crystal & space group & system & measured & method & remark & result \\
\hline
RbI$_{3}$O$_{8}$ & P-4, #81 & - & - & r2SCAN+rVV10 & - & electrons per atom (filled shells, Rb 4p) 6.0; band centre from the valence band top (filled shells, Rb 4p) -7.66 eV; electrons per atom (filled shells, I 5p) 2.2; band centre from the valence band top (filled shells, I 5p) -4.82 eV; electrons per atom (filled shells, O 2p) 4.9; band centre from the valence band top (filled shells, O 2p) -2.01 eV \\
Ag3ScF7 & Cm & - & - & hybrid DFT (HSE06) & - & sizes of the largest moments within atomic spheres (Ag) 0.30 μB \\
iron diantimonide & I4/mcm, #140 & - & FeSb2 (Pnnm): volume = 20.32 Å³/atom (diffraction) & DFT (r2SCAN) & - & volume 21 Å³/atom \\
HgMgSe (Hg fraction 0.375)/CdSTe (Te fraction 0.25) heterojunction, pseudomorphic on InP(001) & - & - & - & HSE06 + SOC & - & electron barrier from the first layer into the second -0.00164 eV; hole barrier from the first layer into the second -0.337 eV; calculated first layer's gap 1.69 eV; calculated second layer's gap 1.35 eV \\
CdIn$_{4}$As$_{4}$S & R3m, #160 & - & - & r2SCAN + SOC & The undoped crystal's own electrons and holes change the coefficient by 10 μV/K or more up to 10¹⁸ per cm³ at 300 K, up to 10¹⁹ at 600 K and up to 10²⁰ at 900 K, and the second set's often at heavier doping and lower temperature too. Those values, of which some even have their sign reversed, hang on the gap, and on giving electrons and holes the same relaxation time. r2SCAN usually makes a gap too narrow. HSE06 gives these bands a gap of 0.39 eV & undoped Seebeck coefficient with scattering by density of states (300 K) -143 μV/K; undoped Seebeck coefficient with scattering by density of states (600 K) -84 μV/K; undoped Seebeck coefficient with scattering by density of states (900 K) -66 μV/K \\
SrVSi2O6 & C2/c & - & - & r2SCAN+U & - & mean on site force constant (Sr) 131 N/m; mean on site force constant (V) 228 N/m; mean on site force constant (Si) 722 N/m; mean on site force constant (O) 316 N/m \\
MgPbMo$_{2}$O$_{8}$ & I-4, #82 & - & - & MACE-MPA-0 (machine-learned potential) & - & volume 14 Å³/atom \\
C5H16Cl2MgO9P2 & P-1 & (1-10) surface, ending in H (out of H2O3) over 2 H (out of H3Cl), H (out of HO), C (out of CHP2O), H (out of H2O), C (out of CH), 2 H (out of H2O2), C (out of CH), H (out of 3 H), CO, 2 H (out of 3 H), H (out of CH), 2 O (out of H2O2), H (out of CH), HO (out of H2O), HP2O (out of CHP2O), HOCl (out of H4OCl), HO3 (out of H2O3) and CCl & - & r2SCAN+rVV10 & - & filled surface states above valence top 0.15 eV; tensile surface stress averaged over directions 0.2 N/m \\
Fm-3m Ir(111) on P42/n Nb3Si(110) & - & - & - & r2SCAN+rVV10 & - & work of separation 6.26 J/m²; shortest distance across 2.48 Å; contact potential 1.16 eV \\
LaThN2I & P21/m & - & - & r2SCAN+rVV10 & - & elastic constant (C46) -17.3 GPa \\
Ca$_{2}$Pd$_{2}$AgIn$_{5}$ & P4/mbm, #127 & - & - & DFT (r2SCAN) & - & absorption of a small sphere in water (400 to 700 nm) 23 μm²/μm³; absorption of a small sphere in water (700 to 1350 nm) 3.4 μm²/μm³ \\
chalcopyrite BeSnAs2 & I-42d & Sn on As's site & - & r2SCAN with HSE06 band edges & - & zero phonon line (electron capture at charge 0) 0.82 eV; relaxation energy (electron capture at charge 0) 0.18 eV; mean phonon energy (electron capture at charge 0) 49 meV; lower bound on the Huang Rhys factor (electron capture at charge 0) 3.6; classical barrier to nonradiative capture (electron capture at charge 0) 0.58 eV; emission peak if radiative (electron capture at charge 0) 0.64 eV \\
Rb$_{2}$CeNpS$_{6}$ & Fm-3m, #225 & - & - & r2SCAN+rVV10 & - & energy above hull 146 meV/atom; cohesive energy 4.49 eV/atom; density 4.37 g/cm³; formation energy with spin-orbit coupling -1.572 eV/atom \\
C$_{7}$H$_{6}$NNaO$_{3}$S$_{2}$(012) slab & P2$_{1}$2$_{1}$2$_{1}$, #19 & top layer O (out of NaHOS), then H, H, H, NaHS (out of NaHOS) and HO & - & r2SCAN+rVV10 & - & outer atoms move out from slab middle (O) -0.16 Å \\
Mg2Se3O8 & C2/c & - & - & DFT (r2SCAN) & - & nearest neighbours (Se–O) 1.67 Å; nearest neighbours (Mg–O) 2.02 Å \\
BaPdPtBi$_{2}$ & P2$_{1}$/m, #11 & - & - & r2SCAN+rVV10 & - & energy of formation -0.7 eV/atom \\
Hf$_{6}$Zr$_{3}$N & Cmc2$_{1}$, #36 & - & - & DFT (r2SCAN) & - & elastic constant (C11) 204 GPa; elastic constant (C12) 78.9 GPa; elastic constant (C13) 69.2 GPa; elastic constant (C22) 205 GPa; elastic constant (C23) 68.2 GPa; elastic constant (C33) 209 GPa \\
Sn3Ge12Si & P3m1 & neutral F interstitial, 48-atom cell, from the pure elements & - & vdW-DF-cx & doubtful: it includes the strain energy of another functional's geometry & defect formation energy -2.7 eV \\
Ni3BeSi2 & Pnma & interstitial H & - & DFT (r2SCAN) & - & binding energy of one added H atom -0.05 eV; volume that one added H atom takes up 4.7 Å³; change of the cell's net moment with one H atom added 0.00 μB \\
Ru$_{5}$Cu$_{3}$ & P-6m2, #187 & lattice parameters set to Ru$_{5}$Pt$_{3}$ values & - & DFT-PBEsol & - & resistivity from phonons at 300 K (in the basal plane) 13.45 μΩ cm; resistivity from phonons at 300 K (along c) 29.87 μΩ cm; electron-phonon coupling constant λ 0.483; electrons' mean free path at 300 K 5.013 nm \\
calcium manganese oxide & Pnma, #62 & - & - & r2SCAN+U & - & free path beyond which half of the heat is carried at 300 K by the Boltzmann equation in r2SCAN+U 40.5 nm; share of the heat-carrying phonons' scattering that is by four-phonon collisions at 300 K by the Boltzmann equation in r2SCAN+U 7.0 % \\
K$_{3}$CeU$_{3}$S$_{8}$ & R-3m, #166 & - & - & r2SCAN+rVV10 & - & site moments (Ce) 0.99 μB \\
B1 sodium bromide & - & uniaxial [110] strain of +1% & unstrained NaBr (cubic, Fm-3m): density = 3.21 g/cm³ (293 K) & DFT (r2SCAN) & - & density 3.260 g/cm³; mean distance to the nearest neighbour 2.962 Å; shortest distance from Na to its first shell of neighbours 2.962 Å; longest distance from Na to its first shell of neighbours 2.975 Å; mean transverse strain -0.274 % \\
ScOsO4 & P-421m & - & - & DFT (r2SCAN) & - & bulk modulus 225 GPa \\